RbCOF3 (space group P21/c) / r2SCAN meta-GGA / energy above hull: 0.0 meV/atom / cohesive energy: 4.45 eV/atom / density: 3.05 g/cm³
NaSrScF6 (space group P-31c) / r2SCAN meta-GGA / energy above hull: 33 meV/atom / cohesive energy: 5.32 eV/atom / density: 3.22 g/cm³
NaYb(CO3)F2 (space group Pnma) / r2SCAN meta-GGA / energy above hull: 0.0 meV/atom / cohesive energy: 5.41 eV/atom / density: 5.00 g/cm³ / formation energy with spin-orbit coupling: -2.802 eV/atom
Rb2Tl2SnBr6 (space group C2/m) / r2SCAN+rVV10 / energy above hull: 59 meV/atom / cohesive energy: 2.96 eV/atom / density: 4.64 g/cm³ / formation energy with spin-orbit coupling: -1.226 eV/atom
hafnium oxide (HfO2) (space group Pbcn) / r2SCAN meta-GGA / energy above hull: 42 meV/atom / cohesive energy: 7.77 eV/atom / density: 9.34 g/cm³ / formation energy with spin-orbit coupling: -3.755 eV/atom; vs lab value: HfO2 (monoclinic, P21/c): cohesive energy 7.6959 eV per atom (0 K); HfO2 (phase not stated): formation enthalpy -271.5 kcal/mol (298 K); HfO2 (tetragonal, P42/nmc): density 10.1 g/cm³
TlAgIrF6 (space group C2) / r2SCAN meta-GGA / energy above hull: 24 meV/atom / cohesive energy: 3.60 eV/atom / density: 6.14 g/cm³ / formation energy with spin-orbit coupling: -1.668 eV/atom
RaSr3Zr4O12 (space group Amm2) / r2SCAN meta-GGA / energy above hull: 18 meV/atom / cohesive energy: 6.74 eV/atom / density: 6.08 g/cm³ / formation energy with spin-orbit coupling: -3.556 eV/atom
C12H16O2 (space group P2_1/c) / r2SCAN+rVV10 / energy above hull: 150 meV/atom / cohesive energy: 4.71 eV/atom / density: 1.38 g/cm³
RbNa2LiCl4 (space group Cmcm) / r2SCAN+rVV10 / energy above hull: 13 meV/atom / cohesive energy: 3.41 eV/atom / density: 2.42 g/cm³
CeNi2As2 (space group P4/nmm) / r2SCAN meta-GGA (remark: One compound that might be among its lowest competing phases, Ce6Ni20As13 (from the Materials Project, space group P-6, with 39 atoms in its primitive cell), went uncalculated, so the energy above the hull may be too low) / energy above hull: 0.0 meV/atom
Li3VSe2S2 (space group Cmm2) / r2SCAN+rVV10 / energy above hull: 75 meV/atom / cohesive energy: 3.82 eV/atom / density: 2.29 g/cm³
C8H5KO4 (space group Pca2_1) / r2SCAN+rVV10 / energy above hull: 163 meV/atom / cohesive energy: 5.37 eV/atom / density: 1.73 g/cm³
FrLiMnSe2 (space group I-4m2) / r2SCAN+rVV10 / energy above hull: 0.0 meV/atom / density: 5.44 g/cm³ / formation energy with spin-orbit coupling: -1.318 eV/atom
Fr2PbCl6 (space group Fm-3m) / r2SCAN+rVV10 / energy above hull: 0.0 meV/atom / density: 4.97 g/cm³ / formation energy with spin-orbit coupling: -1.635 eV/atom
Tl2PuTa3O12 (space group R-3m) / r2SCAN meta-GGA / energy above hull: 100 meV/atom / cohesive energy: 6.16 eV/atom / density: 7.87 g/cm³ / formation energy with spin-orbit coupling: -2.543 eV/atom
C7H4S3 (space group C2/c) / r2SCAN+rVV10 / energy above hull: 172 meV/atom / cohesive energy: 5.10 eV/atom / density: 1.71 g/cm³
FrZnMnF6 (space group Imma) / r2SCAN+U / energy above hull: 0.0 meV/atom / density: 5.31 g/cm³ / formation energy with spin-orbit coupling: -2.837 eV/atom
NaIn2AcBr6 (space group R3) / r2SCAN+rVV10 / energy above hull: 94 meV/atom / cohesive energy: 3.44 eV/atom / density: 4.36 g/cm³ / formation energy with spin-orbit coupling: -1.513 eV/atom
SrAlCmO4 (space group I4mm) / r2SCAN meta-GGA / energy above hull: 3 meV/atom / cohesive energy: 6.29 eV/atom / density: 8.25 g/cm³ / net moment: 0.00 μB per formula unit / formation energy with spin-orbit coupling: -3.349 eV/atom
SrPbHg2F8 (space group I-4m2) / r2SCAN meta-GGA / energy above hull: 5 meV/atom / cohesive energy: 3.55 eV/atom / density: 7.62 g/cm³ / formation energy with spin-orbit coupling: -2.462 eV/atom
LiTlFeBr4 (space group I-4) / r2SCAN+U+rVV10 / energy above hull: 76 meV/atom / density: 4.54 g/cm³ / formation energy with spin-orbit coupling: -1.040 eV/atom
Ca2La4Ti5O18 (space group R-3m) / r2SCAN meta-GGA / energy above hull: 54 meV/atom / cohesive energy: 6.79 eV/atom / density: 5.59 g/cm³
C2H7I3N2O2 (space group P2_1/c) / r2SCAN+rVV10 / energy above hull: 97 meV/atom / cohesive energy: 3.71 eV/atom / density: 3.15 g/cm³ / formation energy with spin-orbit coupling: -0.493 eV/atom
NpO2I (space group P2_1/m) / r2SCAN+rVV10 / energy above hull: 193 meV/atom / cohesive energy: 5.60 eV/atom / density: 7.31 g/cm³ / formation energy with spin-orbit coupling: -2.625 eV/atom
Ac2WN4 (space group C2/m) / r2SCAN meta-GGA / energy above hull: 22 meV/atom / cohesive energy: 6.26 eV/atom / density: 9.48 g/cm³ / formation energy with spin-orbit coupling: -1.366 eV/atom
Ba6Re2ON6 (space group R-3) / r2SCAN meta-GGA / energy above hull: 2 meV/atom / cohesive energy: 5.07 eV/atom / density: 6.48 g/cm³ / formation energy with spin-orbit coupling: -1.140 eV/atom
Rb6H5Cl (space group C2/m) / r2SCAN+rVV10 / energy above hull: 11 meV/atom / cohesive energy: 2.10 eV/atom / density: 2.72 g/cm³
Na3P11 (space group Pbcn) / r2SCAN meta-GGA / energy above hull: 0.0 meV/atom / cohesive energy: 3.21 eV/atom / density: 2.12 g/cm³
Fr2AgBiBr6 (space group Fm-3m) / r2SCAN+rVV10 / energy above hull: 0.0 meV/atom / density: 5.77 g/cm³ / formation energy with spin-orbit coupling: -1.251 eV/atom
Rb2NaDyCl6 (space group Fm-3m) / r2SCAN+rVV10 (remark: 4f levels left out) / energy above hull: 15 meV/atom / density: 3.24 g/cm³
CaPu(PO4)2 (space group C2/m) / r2SCAN+U / energy above hull: 68 meV/atom / density: 4.87 g/cm³
BaAu2SnTe4 (space group I222) / r2SCAN+rVV10 / energy above hull: 37 meV/atom / cohesive energy: 3.53 eV/atom / density: 7.04 g/cm³ / formation energy with spin-orbit coupling: -0.591 eV/atom